Simulation summary

| Crystal | Space group | Case | Theory | Remark | Result | experiment |
|---|---|---|---|---|---|---|
| RbCr5S8 | C2/m | - | r2SCAN meta-GGA | - | Vzz at the Rb nucleus 5.54 ×10²¹ V/m²; EFG asymmetry parameter η at the Rb site 0.63; size of the Rb NMR quadrupolar coupling CQ 17.9 MHz; frequency of the uppermost Rb NQR line 9.51 MHz | - |
| Zr2Ni2InBi | I-42d | - | r2SCAN shifted to the HSE06 gap + spin-orbit coupling | - | theoretical absorption onset energy minus bandgap 0.21 eV; E_onset (direct absorption, α = 10/μm) 1.21 eV; α_direct at λ = 589 nm 46 per μm; maximum theoretical PV efficiency for a 0.5-micrometer-thick absorber (direct absorption only) 12.7 % | - |
| Ti3Mn | Immm | - | HSE06 hybrid DFT | - | lowest zone-center optical phonon frequency (negative if imaginary) 84.49 cm-1 | - |
| Co11Si28 | R-3m | - | r2SCAN meta-GGA | - | mass per unit volume 4.51 g cm⁻³; energy relative to competing phases 24 meV/atom; cohesion energy 5.00 eV atom⁻¹; density of states at the Fermi energy 0.24 per eV per atom | - |
| sinoite (Si2N2O) | - | oxygen–silicon divacancy (V_O–V_Si) | r2SCAN meta-GGA | v_O–v_Si(-3) may not be converged; v_Si(-3) may not be converged; v_Si can rearrange into a lower defect | binding energy for V_O^{0} + V_Si^{-3} -> (V_O-V_Si)^{-3} (positive = bound) 2.44 eV | - |
| Li2CuSb(111) | F-43m | - | r2SCAN+rVV10 | may be polar | surface energy γ 0.74 J m-2 | - |
| ordered Sr1.5Ca1.5Zn2 | Amm2 | - | r2SCAN meta-GGA | - | light transmittance τv of a 10 nm layer 51 %; width of the hyperbolic region 0.00 eV; mean interband ε″ (800–2500 nm) 37 | - |
| KThCu2P2 | P-3m1 | - | r2SCAN meta-GGA | - | wavelength at the reflectance minimum 500 nm; reflectivity at the dip wavelength 31 % | - |
| AgRhGeS4 | Imma | conduction electrons | HSE06 + spin-orbit coupling | - | S at carrier concentration 1e+18 cm⁻³ and T = 600 K -522 μV K⁻¹; S at carrier concentration 1e+19 cm⁻³ and T = 600 K -328 μV K⁻¹; S at carrier concentration 1e+20 cm⁻³ and T = 600 K -164 μV K⁻¹; S at carrier concentration 1e+21 cm⁻³ and T = 600 K -94 μV K⁻¹ | - |
| Hf2Ga3 | P-1 | - | r2SCAN-L | - | cell volume per atom 18.0 Å^3/atom | Hf2Ga3 (Fdd2): volume 17.53 Å³/atom (diffraction) |
| MgIn2SnAs4 | I-42m | for T = 600 K | r2SCAN+rVV10 | - | frequency at which the normalised accumulated lattice thermal conductivity reaches 50% 32 cm-1; frequency at which the normalised accumulated lattice thermal conductivity reaches 90% 78 cm-1 | - |
| MgZn4S4Se | Imm2 | - | optB86b-vdW+U | - | theoretical minimum vertical band gap 2.193 eV | - |
| TlCu2O2 | Imma | - | r2SCAN + spin-orbit coupling | - | orbital moment per O atom for M ∥ [0 1 0.01] -0.002 μ_B; μ_orb of O (spins ∥ a) -0.001 μ_B | - |
| alpha-quartz SiO2 | P3221 | vacancy of Si next to interstitial Li | HSE06 hybrid DFT | the host may rearrange around v_Si–Li_i(0) | total magnetic moment in charge state 0 1 μ_B | - |
| Ag2HgSnS4 | Pmn21 | - | r2SCAN+rVV10 and r2SCAN | signs depend on the cell's orientation | d15 32.5 pC/N; d24 25.8 pC/N; d31 2.1 pC/N; d32 14.1 pC/N; d33 -15.1 pC/N | - |
| ZrMo2O8 | C2/m | - | r2SCAN+rVV10 | - | second-order elastic constant C44 32.1 GPa; second-order elastic constant C55 31.0 GPa; second-order elastic constant C66 43.6 GPa; second-order elastic constant C15 -0.9 GPa; second-order elastic constant C25 -19.7 GPa; second-order elastic constant C35 4.9 GPa | - |